We ran rSCAN on AlNi₃Sn₂ [P4/mmm] (at a pressure of 2.5 GPa) and found that its DOS near EF (about ±0.2 eV) is 0.306 states/eV per atom. When BaMgAgGa [R3m] (+1.2% uniaxial strain along [0001]) is calculated with N12, the DOS near EF (about ±0.2 eV) is 0.722 states/eV per atom, the average Fermi velocity is 3.565 10⁵ m/s and the σ (uniaxial, tension positive) is 0.482 GPa. When AlWTiHf2N5 [Imm2] (+1% uniaxial strain along [010]) is calculated with PBEsol, the DOS near EF (about ±0.2 eV) is 0.385 states/eV per atom, the strain energy per atom is 1.774 meV/atom and the σ (uniaxial, tension positive) is 5.423 GPa. We ran r2SCAN+rVV10 on IrNiTa [Imm2] and found that its DOS near EF (about ±0.2 eV) is 0.536 states/eV per atom and its average Fermi velocity is 3.394 10⁵ m/s. When Fe3C [P6322] (-1.5% biaxial strain in the (0001) plane) is calculated with LDA, the DOS near EF (about ±0.2 eV) is 0.860 states/eV per atom, the degree of spin polarisation around EF is -31.70 % and the largest local spin magnetic moment μ_spin is 1.649 μ_B. When Cr₂MnTa [F4̄3m] (+2.4% isotropic strain within the (111) plane) is calculated with N12, the DOS near EF (about ±0.2 eV) is 0.712 states/eV per atom, the average Fermi velocity is 2.198 10⁵ m/s, the strain energy per atom is 12.33 meV/atom and the average in-plane normal stress (+ tensile, − compressive) is 6.624 GPa. When Sc5As4Se [Immm] is calculated with LDA, the DOS near EF (about ±0.2 eV) is 0.211 states/eV per atom. We ran r²SCAN on YAlSi2 [P-3m1] (remark: doubtful) and found that its DOS near EF (about ±0.2 eV) is 0.258 states/eV per atom. We ran PBEsol on AlCaLi₂S₄ [I4̄2m] and found that its DOS near EF (about ±0.2 eV) is 0.770 states/eV per atom. When tetragonal IrTi is calculated with LDA, the DOS near EF (about ±0.2 eV) is 1.018 states/eV per atom and the average Fermi velocity is 4.197 10⁵ m/s. When GeNi₂Pt₂Si [P4mm] is calculated with WC, the DOS near EF (about ±0.2 eV) is 0.138 states/eV per atom. We ran r²SCAN on P₃SbY₄ [Cmmm] and found that its DOS near EF (about ±0.2 eV) is 0.087 states/eV per atom. We ran r²SCAN on Hf₃PtSb₂Zr₃ [P6̄2m] (-0.5% isotropic strain within the (112̄0) plane) and found that its DOS near EF (about ±0.2 eV) is 0.542 states/eV per atom, its strain energy per atom is 0.749 meV/atom and its average in-plane normal stress (+ tensile, − compressive) is -1.138 GPa. When CoNi [Pm3̄m] is calculated with PBEsol+SOC, the DOS near EF (about ±0.2 eV) is 1.711 states/eV per atom, the largest local spin magnetic moment μ_spin is 1.652 μ_B and the maximum absolute site-resolved orbital moment m_orb is 0.099 μ_B. Experiment gives CoNi (alloy, Fm-3m) an ordered moment of 1.8 μB (for Co, neutron diffuse scattering). We ran LDA on a (101̄0)-oriented film of BaInRh₂ (thickness: approx. 12 Å, indexing: ordered cell, substitution: Co for outermost Rh) and found that its DOS near EF (about ±0.2 eV) is 1.226 states/eV per atom, its degree of spin polarisation around EF is -34.88 % and its largest local spin magnetic moment μ_spin is 1.184 μ_B. We ran vdW-DF-cx on Zr2VSi2 [P4/mbm] (on the lattice of Nb2VSi2) and found that its DOS near EF (about ±0.2 eV) is 0.501 states/eV per atom. When B₄Nb₃ [Immm] (uniaxial strain ε = +1.2% along [100]) is calculated with PBEsol, the DOS near EF (about ±0.2 eV) is 0.288 states/eV per atom, the strain energy per atom is 2.255 meV/atom and the σ (uniaxial, tension positive) is 5.981 GPa. We ran v2-sregTM on As₂W [C2/m] (under biaxial strain of +2.4% in the (010) plane, other dimensions fixed) and found that its DOS near EF (about ±0.2 eV) is 0.425 states/eV per atom. We ran HSE06 on the (11-20) surface of ZrCuSn [P63mc] (4.4 Å film) and found that its DOS near EF (about ±0.2 eV) is 0.487 states/eV per atom. When LaSiZn [P6₃/mmc] is calculated with r2SCAN+rVV10, the DOS near EF (about ±0.2 eV) is 0.634 states/eV per atom. When V4W [R-3m] (at 1.5 GPa) is calculated with TM, the DOS near EF (about ±0.2 eV) is 1.423 states/eV per atom. When Ta2Ir5Co [Amm2] is calculated with HSE06, the DOS near EF (about ±0.2 eV) is 0.265 states/eV per atom. When the (100) surface of Pd5Au [C2/m] (11.3 Å film) is calculated with AM05, the DOS near EF (about ±0.2 eV) is 1.988 states/eV per atom. We ran PBEsol on tetrataenite (FeNi) and found that its DOS near EF (about ±0.2 eV) is 0.650 states/eV per atom, its average Fermi velocity is 4.566 10⁵ m/s, its degree of spin polarisation around EF is -29.81 % and its largest local spin magnetic moment μ_spin is 2.534 μ_B. Experiment gives Fe0.5Ni0.5 (alloy, Fm-3m) an ordered moment of 2.54 μB (single crystal, for Fe, 300 K, disordered, neutron scattering). When ScSi₂ [Cmcm] (sheared by +4.5% between the [010] and [100] axes) is calculated with PBEsol, the DOS near EF (about ±0.2 eV) is 0.373 states/eV per atom, the strain energy per atom is 8.696 meV/atom and the shear stress τ is 3.792 GPa. We ran r²SCAN on AgMn₂SnTe₄ [I4̄2m] (lattice fixed to that of Mn₂AgSnSe₄) (remark: doubtful) and found that its DOS near EF (about ±0.2 eV) is 0.397 states/eV per atom. We ran BEEF-vdW on HfNbCN [P4/mmm] and found that its DOS near EF (about ±0.2 eV) is 0.376 states/eV per atom and its average Fermi velocity is 7.507 10⁵ m/s. When the (101) surface of Ca2Rh [I4/mcm] (6.9 Å film) is calculated with PBEsol, the DOS near EF (about ±0.2 eV) is 0.875 states/eV per atom. When As₄TiZr₃ [P3m1] is calculated with r2SCAN+SOC, the DOS near EF (about ±0.2 eV) is 0.358 states/eV per atom. When MoP [P-6m2] (+2.4% uniaxial strain along [1-100]) is calculated with HSE06, the DOS near EF (about ±0.2 eV) is 0.307 states/eV per atom, the average Fermi velocity is 7.513 10⁵ m/s, the strain energy per atom is 8.283 meV/atom and the σ (uniaxial, tension positive) is 7.746 GPa. We ran MS-B86bl on Rh₃V₂ [Immm] and found that its DOS near EF (about ±0.2 eV) is 0.966 states/eV per atom. We ran PBEsol on a (111)-oriented film of GaRh₃ (thickness ≈ 13 Å, Pt substituted for the outermost Ga) and found that its DOS near EF (about ±0.2 eV) is 1.211 states/eV per atom.